Simulation summary

Formula & Symmetry & Case & Functional & Remark & Result & observed \\
\hline
Nd5As4O12Cl3 & P2/c & - & r²SCAN & - & ratio of bulk to shear moduli (K/G) 1.90; vl 4.75 km s⁻¹; shear wave velocity 2.64 km s⁻¹; average sound velocity 2.94 km s⁻¹; Debye temperature θD 345 K; κL,min 0.87 W/m-K & - \\
Y2RuZn & No. 123 & - & GGA-PBEsol & - & lowest optical phonon frequency at Γ (imaginary shown as negative) 97.63 cm-1; basal-plane resistivity due to electron-phonon scattering at 300 K 18.86 micro-ohm cm; phonon contribution to the c-axis resistivity at 300 K 18.19 micro-ohm cm; dimensionless electron–phonon coupling λel-ph 0.440; average distance an electron travels between collisions at 300 K 6.351 nm & - \\
CaNbPd6 & No. 123 & - & HSE & doubtful & D(E) averaged from about 0.4 eV below to about 0.4 eV above EF 0.224 states/eV per atom & - \\
amorphous Zr80Mg12Sr8 oxynitride with 17% N & - & - & r2SCAN+rVV10 & a learned potential made the glass & ⟨Z*⟩ of Mg 2.17 e; ⟨Z*⟩ of N -3.17 e; ⟨Z*⟩ of O -2.56 e; ⟨Z*⟩ of Sr 2.68 e; ⟨Z*⟩ of Zr 4.94 e & - \\
Fr4ZnSb2 & No. 166 & - & r2SCAN+rVV10 & - & V/N 53.5 A^3/atom & - \\
PtTeO4 & No. 82 & - & PET-MAD-S 1.6 (machine-learned potential) & - & lowest optical phonon frequency at Γ (imaginary shown as negative) 144.6 cm-1 & - \\
huntite-type holmium aluminium borate & - & nitrogen on the oxygen site, Wyckoff position 9e (0.59, 0, 0.5), at the chemical potential limit most favorable to the defect & r2SCAN with HSE06 band edges & further charges may be stable & formation energy E_f of the defect with charge 0 for a Fermi level at the top of the valence band 2.89 eV; formation energy E_f of the defect with charge -1 for a Fermi level at the top of the valence band 5.79 eV & - \\
Ti3Ru2CoAl3 & No. 189 & - & GGA-PBEsol & - & formation energy -0.55 eV atom⁻¹ & - \\
orthorhombic perovskite barium metatitanate & - & shear strain of +0.75% between the [001] and [010] directions & HSE & - & calculated minimum vertical band gap 4.181 eV & unstrained BaTiO3 (P4mm): smallest direct gap = 3.05 eV (298 K, optical absorption) \\
ordered AlSI0.5Br0.5 & No. 8 & shear strain of +2.4% between the [010] and [100] directions & HSE06+D3 & - & lowest optical phonon frequency at Γ (imaginary shown as negative) 34.23 cm-1 & - \\
ordered Ta0.5Nb1.5P3O12 & No. 146 & - & r²SCAN & - & hull distance 0.0 meV/atom; cohesion energy 6.02 eV atom⁻¹; volumetric mass density 3.49 g/cc; formation energy with SOC -2.618 eV atom⁻¹ & - \\
MnHfSnO6 & No. 102 & T = 600 K & r2SCAN+U & - & lattice thermal conductivity 6.8 W/m-K; isotopically pure lattice thermal conductivity 6.8 W/m-K; lattice thermal conductivity of a polycrystal with 100 nm grains 4.8 W/m-K; lattice thermal diffusivity (D_lat) 2.0 mm²/s; constant-volume volumetric heat capacity ρc_v 3.37 MJ/(m³ K); anharmonic linewidth/frequency (heat-capacity-weighted, %) 2.6 & - \\
a-HfBaOxNy (Hf:Ba = 73:27, O:N = 51:49) & - & - & r2SCAN+rVV10 & a learned potential made the glass; this method failed its lab check; its conductivities tend to be low & κAF(100 K) 0.341 W/m-K; κAF(150 K) 0.436 W/m-K; κAF(200 K) 0.507 W/m-K; κAF(250 K) 0.559 W/m-K; κAF(400 K) 0.644 W/m-K; κAF(500 K) 0.670 W/m-K & - \\
LiHf4TiCo5Sb4Te2 & No. 156 & - & r²SCAN & - & volumetric mass density 9.26 g/cc; signed distance to the hull of all other phases (positive above) 31 meV/atom; cohesion energy 4.83 eV atom⁻¹ & - \\
Ca4Al5Ge6 & No. 36 & - & r²SCAN & - & mean Bader effective charge QB of Ca 1.37 e; mean Bader effective charge QB of Al 1.45 e; mean Bader effective charge QB of Ge -2.12 e & - \\
CsScP2Se3S4 & No. 5 & - & HSE & - & calculated bandgap 2.69 eV & - \\
MnFeCoPd & P4mm & (110) surface, 5.8 Å film & GGA-PBEsol & - & net magnetic moment μ 2.10 μB/atom & - \\
NbPd12Ga3 & No. 123 & - & r²SCAN & - & unscreened Drude plasma frequency ħω_p 3.18 eV; lowest of the three principal unscreened plasma energies 2.32 eV; −Re(ε)/Im(ε) at a wavelength of 633 nm 0.11; solar absorptivity of the opaque material 38 %; visible transmittance T_vis at a film thickness of 10 nm 14 %; bandwidth of hyperbolic dispersion 0.00 eV & - \\
ZnGa4Al4 & No. 139 & - & r²SCAN & - & per-atom electron population of the occupied Zn(3d) states 9.9; Zn 3d-band center vs. EF (occupied states) -7.92 eV; per-atom electron population of the occupied Ga(4s) states 1.2; Ga 4s-band center vs. EF (occupied states) -5.71 eV; per-atom electron population of the occupied Ga(4p) states 2.1; Ga 4p-band center vs. EF (occupied states) -4.51 eV & - \\
bixbyite In2O3 & Ia-3 & - & HSE & - & calculated smallest direct band-gap energy Eg,dir 2.60 eV & optical gap = 3.7 eV (roughly, the onset of strong absorption, above a weak onset, at an unstated temperature) \\
VMoO5 (vanadyl molybdate) & No. 1 & - & r2SCAN+U+rVV10 & - & hull distance 32 meV/atom; volumetric mass density 4.21 g/cc & - \\
AuZn2 & No. 63 & - & r²SCAN & - & ρλ figure of merit along the worst transport axis 10.6 ×10⁻¹⁶ Ω m² & - \\
Sr2CoGe & No. 160 & [0001] axis strained uniaxially by -2% & r2SCAN+rVV10 & - & D(E) averaged from about 0.2 eV below to about 0.2 eV above EF 1.004 states/eV per atom; ΔE vs. the undeformed cell 1.847 meV/atom; stress along the uniaxial loading direction (positive for tension) -0.948 GPa & - \\
Cu6IrO8Br & No. 225 & - & r²SCAN & - & hull distance 0.0 meV/atom; cohesion energy 4.18 eV atom⁻¹; volumetric mass density 6.96 g/cc; formation energy with SOC -0.780 eV atom⁻¹ & - \\